a hybrid's calculation of manganese's light (HSE06 ΔSCF on r2SCAN+U's structure, scaled to measurement) run on ordered Mg0.8Zn0.2Se (R3m) finished: photon energy of Mn(II) emission = 2.205 eV